First-principles data

When Li3Ca2USe6 (C2/m) is calculated with DFT (r2SCAN), the total magnetic moment per atom is 0.00 μ_B/atom.
We ran PBEsol+DMFT on Ni7CuN2 (#123) and found that its maximum PM-phase persistent d-shell moment is 0.767 Bohr magnetons and its largest instantaneous d-shell moment m_inst is 1.078 Bohr magnetons.
We ran DFT (PBEsol) on W3CrSi2C6 (#156) and found that its softest optical mode frequency at q = 0 (negative if unstable) is 37.70 cm-1.
In the lab, ThSi2 (P6/mmm) shows a volume of 19.35 Å³/atom (diffraction). When beta-ThSi2 is calculated with DFT (r2SCAN), the mean atomic volume is 20.4 Å3/atom.
We ran r2SCAN+U+rVV10 on Na2AgCrBr6 (#146) and found that its energy above the convex hull is 44 meV/atom and its mass per unit volume is 4.32 g/cm³.
When Cu2CrSe4 (#111) is calculated with r2SCAN+rVV10, the a-axis lattice constant is 5.377 angstrom and the c lattice constant is 5.410 angstrom.
When Rb2Sc(HPO3)2Cl (#164) is calculated with DFT (r2SCAN) (remark: without LO-TO splitting), the maximum zone-center phonon frequency (no LO-TO splitting) is 2367 cm-1.
When NaCaTmF6 (P3) is calculated with DFT (r2SCAN), the shortest Tm–F distance is 2.24 angstrom, the shortest Na–F distance is 2.28 angstrom and the shortest Ca–F distance is 2.37 angstrom.